r2SCAN+rVV10 run on K3SnCl6 in R-3 finished: cell volume per atom = 30 Å3/atom
r2SCAN run on rhombohedral intermetallic YSc2MgZn4 in R-3m finished: cell volume per atom = 19 Å3/atom
PET-MAD-S 1.6 (machine-learned potential) run on β-lead dioxide finished: cell volume per atom = 14 Å3/atom; vs measured: volume = 13.88 Å³/atom (diffraction)
MACE-MPA-0 (machine-learned potential) run on monoclinic lutetium scandium tantalum oxide (LuScTa2O8) in C2 finished: cell volume per atom = 12 Å3/atom
r2SCAN run on cubic intermetallic MgMnCu4 in F-43m finished: cell volume per atom = 14 Å3/atom
TM run on ZrNbAs in I4/mmm finished: cell volume per atom = 18 Å3/atom
HSE06 run on hexagonal Zr2BTe in P63/mmc finished: cell volume per atom = 19 Å3/atom
SCAN run on MgLa3O in Pm-3m finished: cell volume per atom = 27 Å3/atom
optB88-vdW run on monoclinic Hg3TeS2 in C2 finished: cell volume per atom = 28 Å3/atom
CHGNet 0.3.0 (machine-learned potential) run on tetragonal Tl3SeO4F in I4/mcm, +2.4% uniaxial strain along [001] finished: cell volume per atom = 20 Å3/atom
r2SCAN run on hexagonal magnesium rhodium silicide (Mg2RhSi3) in P63/mmc finished: cell volume per atom = 16 Å3/atom
r2SCAN run on monoclinic tantalum niobium carbide (TaNb2C2) in C2/c finished: cell volume per atom = 13 Å3/atom
PBEsol run on rhombohedral niobium nitride (Nb3N2) in R-3c finished: cell volume per atom = 12 Å3/atom
r2SCAN run on monoclinic barium titanium vanadium sulfide (Ba2TiVS6) in C2/m finished: cell volume per atom = 23 Å3/atom
r2SCAN run on monoclinic calcium peroxide (CaO2) in C2/c finished: cell volume per atom = 13 Å3/atom
MS2 run on orthorhombic neodymium gallate (NdGaO3) in Pnma finished: cell volume per atom = 12 Å3/atom; vs measured: volume = 11.44 Å³/atom (diffraction)
r2SCAN run on cubic Ba2TlSbO6 in Fm-3m finished: cell volume per atom = 15 Å3/atom
r2SCAN+rVV10 run on LaAs2 in P21/c finished: cell volume per atom = 25 Å3/atom; vs measured: LaAs2 (Cc): volume = 24.90 Å³/atom (295 K, diffraction)
r2SCAN run on hexagonal calcium gold arsenide (CaAuAs) in P63/mmc finished: cell volume per atom = 22 Å3/atom
r2SCAN+rVV10 run on trigonal platinum chromium telluride (PtCr2Te6) in P-31m finished: cell volume per atom = 26 Å3/atom
r2SCAN run on orthorhombic copper cadmium hafnium selenide (Cu2CdHfSe4) in Aem2 finished: cell volume per atom = 24 Å3/atom
r2SCAN run on hexagonal intermetallic HfOs2 in P63/mmc finished: cell volume per atom = 17 Å3/atom
r2SCAN run on cubic scandium cobalt antimonide (ScCo2Sb) in Fm-3m finished: cell volume per atom = 15 Å3/atom
r2SCAN run on orthorhombic scandium rhodium telluride (Sc2Rh5Te) in Pbam finished: cell volume per atom = 16 Å3/atom
rev-vdW-DF2 run on rhombohedral Ge3Sb4 in R-3m finished: cell volume per atom = 26 Å3/atom
r2SCAN+rVV10 run on orthorhombic potassium copper titanium telluride (K2Cu2TiTe4) in C222 finished: cell volume per atom = 29 Å3/atom
LDA run on tetragonal intermetallic Pt5Pd in P4/mmm finished: cell volume per atom = 15 Å3/atom
r2SCAN run on tetragonal intermetallic BaSrAu2 in P4/mmm finished: cell volume per atom = 30 Å3/atom
r2SCAN+rVV10 run on rhombohedral silver thorium iodide (Ag3ThI8) in R-3m finished: cell volume per atom = 36 Å3/atom
r2SCAN run on KNpF8 in P4/nmm finished: cell volume per atom = 15 Å3/atom
r2SCAN+rVV10 run on perovskite thulium cobaltite finished: cell volume per atom = 10 Å3/atom; vs measured: volume = 10.13 Å³/atom (diffraction)
r2SCAN run on triclinic intermetallic Fe3Al3Sn2 in P-1 finished: cell volume per atom = 16 Å3/atom